Simulation summary

WRu (space group Pm-3m); DFT-HSE06 (remark: doubtful); total magnetic moment per atom 0.70 Bohr magnetons per atom
LiYMg2Cd4Te8 (space group P-3m1); HSEsol; total magnetic moment per atom 0.00 Bohr magnetons per atom
SrLa4Mg5 (space group P4/mmm); DFT-r2SCAN; total magnetic moment per atom 0.02 Bohr magnetons per atom
RbMg4AlV4Si16O48 (space group P-1); DFT-r2SCAN; total magnetic moment per atom 0.00 Bohr magnetons per atom
ZrPd5Zn4 (space group P4/mmm); DFT-r2SCAN; total magnetic moment per atom 0.00 Bohr magnetons per atom
PbPa2MoO8 (space group Cmmm); DFT-r2SCAN; total magnetic moment per atom 0.00 Bohr magnetons per atom
MgSc2S3 (space group Immm); r²SCAN+rVV10; total magnetic moment per atom 0.00 Bohr magnetons per atom
C20H18F4N2NiO6 (space group P-1); r²SCAN+rVV10; total magnetic moment per atom 0.04 Bohr magnetons per atom
Fe15O16 (space group P1); r²SCAN+U; total magnetic moment per atom 0.13 Bohr magnetons per atom
V3Rh3Pd2 (space group Pmmm); DFT-r2SCAN; total magnetic moment per atom 0.00 Bohr magnetons per atom
YMn2C2 (space group P-3m1); DFT-r2SCAN; total magnetic moment per atom 0.00 Bohr magnetons per atom
BiNi2Se3 (space group P-3m1); DFT-r2SCAN; total magnetic moment per atom 0.00 Bohr magnetons per atom
LiFeP2O7 (space group P-1); DFT-r2SCAN; total magnetic moment per atom 0.00 Bohr magnetons per atom
Na3Li3Zn2NiO6 (space group P31m); PBEsol+SOC; total magnetic moment per atom 0.13 Bohr magnetons per atom
VO (space group P-62m), on the lattice of TiO; DFT-PBEsol; total magnetic moment per atom 0.48 Bohr magnetons per atom
RbGeH (space group P21/m); DFT-r2SCAN; total magnetic moment per atom 0.00 Bohr magnetons per atom
FeUBr6 (space group C2/m); r²SCAN+U+rVV10; total magnetic moment per atom 0.00 Bohr magnetons per atom
Zr3PdAl3Ge2 (space group P-62m); DFT-r2SCAN; total magnetic moment per atom 0.07 Bohr magnetons per atom
CoCu (space group C2); DFT-PBEsol; total magnetic moment per atom 0.81 Bohr magnetons per atom
Mn2Pd9Zn (space group P4/mmm); DFT-r2SCAN; total magnetic moment per atom 0.00 Bohr magnetons per atom
Cs3K2IrO6 (space group C2/m); DFT-r2SCAN; total magnetic moment per atom 0.17 Bohr magnetons per atom
CrPt12In3 (space group P4/mmm); DFT-r2SCAN; total magnetic moment per atom 0.00 Bohr magnetons per atom
VAg8 (space group I4/mmm), on the lattice of VPt8; DFT-PBEsol; total magnetic moment per atom 0.35 Bohr magnetons per atom
Ir4CoAl5 (space group P4/mmm); DFT-PBEsol; total magnetic moment per atom 0.03 Bohr magnetons per atom
Na4MnGe2Se6 (space group C2); DFT-r2SCAN; total magnetic moment per atom 0.00 Bohr magnetons per atom
FePt (space group P4/mmm), on the lattice of TaPt; WC; total magnetic moment per atom 1.69 Bohr magnetons per atom [experiment: unstrained FePt (P4/mmm): net moment = 1.7 μB/atom]
ThScFe2C2 (space group P-4m2); DFT-r2SCAN; total magnetic moment per atom 0.00 Bohr magnetons per atom
NaMo2(P2O7)2 (space group P1); r²SCAN+U (remark: the magnetic order is undecided); total magnetic moment per atom 0.24 Bohr magnetons per atom
MgMn5O6 (space group P21); r²SCANh; total magnetic moment per atom 0.00 Bohr magnetons per atom
Sr3AlWN5 (space group P21); DFT-r2SCAN; total magnetic moment per atom 0.00 Bohr magnetons per atom
Ti2Re3Al (space group P63/mmc); DFT-r2SCAN; total magnetic moment per atom 0.00 Bohr magnetons per atom
Pd5Au3 (space group Cmmm); DFT-r2SCAN; total magnetic moment per atom 0.00 Bohr magnetons per atom